Benchmark for rock-salt CsF (Fm-3m)

### Bulk modulus
| source | value | notes |
|---|---|---|
| PW91 | 25.03 GPa | calculated |
| DFT-r2SCAN | 26 GPa | calculated |
| vdW-DF-cx | 23.1 GPa | calculated |
| PBE0 | 22.3 GPa | calculated |
| MACE-MPA-0+D3(BJ) (machine-learned potential) | 24.03 GPa | calculated |
| DFT-PBEsol | 25.98 GPa | calculated |
| revPBE | 15.8 GPa | calculated |
| DFT-PBE | 20.93 GPa | calculated |
| DFT-HSE06 | 22.2 GPa | calculated |
| B3LYP | 21.2 GPa | calculated |
| r2SCAN+D4 | 26.6 GPa | calculated |
| DFT (LDA) | 34.1 GPa | calculated |
| PBE+SOC | 24.57 GPa | calculated |
| PET-OMAD-S (machine-learned potential) | 25.85 GPa | calculated |
| lab | 23.89 GPa | NaCl structure, 298 K, from single-crystal elastic constants |
| lab | 23.5 GPa | rock-salt |

### C44
| source | value | notes |
|---|---|---|
| r2SCAN+D4 | 7.1 GPa | calculated |
| DFT (LDA) | 7.04 GPa | calculated |
| vdW-DF2 | 7.2 GPa | calculated |
| DFT-r2SCAN | 7.16 GPa | calculated |
| DFT-PBEsol | 7.68 GPa | calculated |
| PET-OMAD-S (machine-learned potential) | 8.42 GPa | calculated |
| MS2 | 7.7 GPa | calculated |
| HSEsol | 7.9 GPa | calculated |
| DFT-PBE | 7.96 GPa | calculated |
| AM05 | 8.2 GPa | calculated |
| r2SCANh | 7.3 GPa | calculated |
| vdW-DF3-opt2 | 6.9 GPa | calculated |
| DFT-HSE06 | 8.1 GPa | calculated |
| PBE0 | 8.1 GPa | calculated |
| lab | 7.75 GPa | 300 K |
| lab | 7.03 GPa | NaCl structure |
| lab | 7.58 GPa | rocksalt |
| lab | 8 GPa | rocksalt, 298 K, room-temperature data |

### Poisson's ratio
| source | value | notes |
|---|---|---|
| vdW-DF-cx | 0.3 | calculated |
| optB86b-vdW | 0.32 | calculated |
| DFT (LDA) | 0.341 | calculated |
| BLYP | 0.29 | calculated |
| vdW-DF3-opt2 | 0.32 | calculated |
| PBE+D3 | 0.308 | calculated |
| DFT-PBE | 0.302 | calculated |
| PBE0 | 0.304 | calculated |
| DFT-HSE06 | 0.304 | calculated |
| DFT-PBEsol | 0.316 | calculated |
| MACE-MPA-0+D3(BJ) (machine-learned potential) | 0.304 | calculated |
| B3LYP | 0.297 | calculated |
| DFT-r2SCAN | 0.319 | calculated |
| BEEF-vdW | 0.294 | calculated |
| lab | 0.318 | Voigt-Reuss-Hill average of Haussühl's measured elastic constants |

### Grüneisen parameter at 300 K
| source | value | notes |
|---|---|---|
| DFT (LDA) | 1.605 | calculated |
| DFT-PBEsol | 1.79 | calculated |
| PBEsol, quasi-harmonic to first order | 1.84 | calculated |
| DFT-PBE | 1.925 | calculated |
| DFT-r2SCAN | 1.69 | calculated |
| PET-OMAD-S (machine-learned potential) | 1.816 | calculated |
| lab | 1.49 | expansion |

### Cohesive energy
| source | value | notes |
|---|---|---|
| AFQMC on cohesion (with the RPA's size correction) | 3.72 eV/atom | calculated |
| DFT-PBE | 3.57 eV/atom | calculated |
| diffusion Monte Carlo on cohesion (with LDA's fixed nodes) | 3.67 eV/atom | calculated |
| diffusion Monte Carlo, on the r2SCAN structure | 3.64 eV/atom | calculated |
| r2SCAN+rVV10 | 3.75 eV/atom | calculated |
| AFQMC, on the r2SCAN structure | 3.72 eV/atom | calculated |
| DFT-r2SCAN | 3.64 eV/atom | calculated |
| lab | 711 kJ/mol, or 3.68 eV per atom | heats of formation |
| lab | 164.5 kcal/mol, or 3.567 eV per atom | - |
| lab | 688 kJ/mol, or 3.57 eV per atom | atomization energy of the solid |

### Heat capacity at 300 K
| source | value | notes |
|---|---|---|
| PBEsol, quasi-harmonic to first order, at constant pressure, with the electrons' part, if any | 51.8 J/(K mol CsF) | calculated |
| PET-OMAD-S (machine-learned potential) | 51.56 J/(K mol CsF) | calculated |
| DFT-PBE | 52.54 J/(K mol CsF) | calculated |
| DFT (LDA) | 50.08 J/(K mol CsF) | calculated |
| DFT-r2SCAN | 50.88 J/(K mol CsF) | calculated |
| DFT-PBEsol | 51.36 J/(K mol CsF) | calculated |
| lab | 50.66 J/(mol K) | heat capacity, B1, 298 K |
| lab | 12.1 cal/(mol K) | heat capacity, 298 K |
| lab | 52 J/(mol K) | heat capacity, 298 K |
| lab | 51.1 J/(mol K) | heat capacity, 298 K |